| crystal | space group | case | functional | remark | result | observed |
|---|---|---|---|---|---|---|
| Sr2Cu2ZrSe5 | C2/m | at 300 K | r2SCAN | - | a-axis lattice thermal conductivity 0.85 W m⁻¹ K⁻¹; lattice contribution to the b-axis thermal conductivity 1.8 W m⁻¹ K⁻¹; κ$_L$ along c 0.68 W m⁻¹ K⁻¹ | - |
| rhombohedral NaInSe$_2$(10$\bar{1}$4) on cubic Li$_2$Te(111) | - | - | r²SCAN+rVV10 | - | ideal work of separation (W$_{sep}$) 0.43 J m-2; shortest distance across the interface 2.56 Å; dipole potential step across the interface 0.37 eV | - |
| LiAuIn2Te4 | I-42m | - | r²SCAN+rVV10 | - | tellurium 5s band centre (filled states only, valence band top at zero) -11.18 eV; Te 5p orbital occupancy per atom 4.5; tellurium 5p band centre (filled states only, valence band top at zero) -2.58 eV | - |
| chalcopyrite copper aluminum diselenide | - | - | DD-r²SCANH with spin-orbit coupling | - | computed electronic band gap 2.5 eV | band gap = 2.65 eV (chalcopyrite, 110 K) |
| ScMoFe | Imma | - | r2SCAN | - | second-order elastic constant C$_{44}$ 63.1 GPa; second-order elastic constant C$_{55}$ 55.0 GPa; second-order elastic constant C$_{66}$ 51.0 GPa | - |
| Sr$_3$NiRhO$_6$ | R$\bar{3}$c | - | r²SCAN+U shifted to the HSE06 gap | - | static index of refraction (electronic only) 2.54; high-frequency dielectric constant 6.44; Δn(λ → ∞) 0.826; birefringence at 589 nm 1.394; photon energy at which the direct absorption coefficient reaches 1 μm⁻¹ 1.55 eV; computed absorption threshold measured from the band-gap energy 0.11 eV | - |
| a-Sm$_{0.9}$Ti$_{0.1}$O$_{1.55}$ deposited on Si | - | - | r2SCAN | a learned potential made the glass; this method failed its lab check | mass density of the insulator 6.681 g/cm³; gate dielectric optical permittivity ε$_{opt}$ 3.994 | - |
| BaSn$_2$O$_2$(OH)$_2$ | P2$_1$/m | nitrogen substitutional on oxygen (N$_{O}$), site 2e at 0.79 0.25 0.71, in equilibrium with the phases into which the crystal would decompose | r²SCAN+rVV10 with HSE06 band edges | further charges may be stable | formation energy (charge +1, Fermi level at VBM) 2.23 eV; formation energy (charge 0, Fermi level at VBM) 1.94 eV; formation energy (charge -1, Fermi level at VBM) 2.77 eV | - |
| Ba$_2$N$_2$Br | C2/c | -2.4% uniaxial strain along [100] | r2SCAN | without LO-TO splitting | highest optical phonon frequency at Γ 1291 1/cm | - |
| magnesite (magnesium carbonate) | R$\bar{3}$c | - | revPBE+D3 | - | elastic stiffness constant C$_{33}$ 145 GPa; elastic stiffness constant C$_{44}$ 55.0 GPa; elastic stiffness constant C$_{66}$ 89.2 GPa | C33 = 156 GPa (ultrasonic), C44 = 54.8 GPa (magnesite), C66 = 93 GPa (Brillouin scattering) |
| Cs$_2$LiPO$_4$ | Cmc2$_1$ | - | r2SCAN | - | second-order elastic constant C$_{11}$ 94.2 GPa; second-order elastic constant C$_{12}$ 18.7 GPa; second-order elastic constant C$_{13}$ 14.9 GPa; second-order elastic constant C$_{22}$ 46.1 GPa; second-order elastic constant C$_{23}$ 17.2 GPa; second-order elastic constant C$_{33}$ 62.6 GPa | - |
| Ba$_2$Pd$_6$CuP | R$\bar{3}$m | - | r2SCAN | - | reflectivity at 450 nm 53 %; reflectivity at 550 nm 47 %; reflectivity at 633 nm 46 %; reflectivity at 650 nm 47 % | - |
| YAl$_6$ | P4/nbm | - | r2SCAN | - | real part of the relative permittivity at 633 nm -1.0; Im(ε) at 633 nm 34 | - |
| In2Cr3O8 | C2/m | - | r²SCAN+U | - | E$_{form}$ -2.1 eV per atom | - |
| MnCoSn$_4$ | I422 | - | r2SCAN | - | modulus of the Mn atomic spin moment with SO coupling 3.28 μB; modulus of the Co atomic spin moment with SO coupling 1.46 μB | - |
| NiMoF$_6$ | R$\bar{3}$ | - | PBEsol | - | cell volume per atom 13 Å3/atom | - |
| CaLaPd$_2$ | Pmc2$_1$ | - | r2SCAN | - | computed electronic band gap 0.0 eV | - |
| ordered InP$_{0.25}$As$_{0.75}$ | R$\bar{3}$m | neutral phosphorus vacancy defect (Vac$_{P}$), 32-atom cell, from the pure elements | PET-OMat-S (machine-learned potential) | - | E$_f$ 0.1 eV | - |
| Ca$_3$Ni$_8$In | R3m | - | r2SCAN | - | modulus of elasticity in shear 50.5 GPa; E-modulus 132 GPa; Poisson's ratio (μ) 0.31; mass density 6.68 g/cm³; bulk modulus 113 GPa; universal anisotropy index (5G_V/G$_R$ + K$_V$/K$_R$ − 6) 0.17 | - |
| Hf3Ru3Ge2Si | P-62m | - | r2SCAN | - | mean Bader charge on hafnium atoms 1.69 e; mean Bader charge on ruthenium atoms -0.93 e; mean Bader charge on germanium atoms -1.20 e; mean Bader charge on silicon atoms 0.13 e | - |
| HfCu$_3$S$_4$ | P$\bar{4}$3m | - | MACE-MPA-0 (machine-learned potential) | - | v$_L$ (polycrystal) 3.477 km/s; speed of sound (shear waves, polycrystal) 2.069 km/s; θ$_D$ from the mean sound velocity 247.4 K | - |
| AgTaO$_3$ (silver tantalate) | R$\bar{3}$c | oxygen interstitial (O$_{i}$) | r²SCAN with HSE06 band edges | - | no. of unpaired electrons for defect charge +1 1; no. of unpaired electrons for defect charge 0 0.00; no. of unpaired electrons for defect charge -1 1; no. of unpaired electrons for defect charge -2 0.00 | - |
| gamma-brass Fe$_2$Zn$_{11}$ | - | - | r2SCAN | - | bulk modulus 107 GPa | - |
| Ca2PbTe3 | I4/mmm | - | HSE06, with r²SCAN's spin-orbit correction | - | computed bandgap of the PV cell absorber 1.00 eV | - |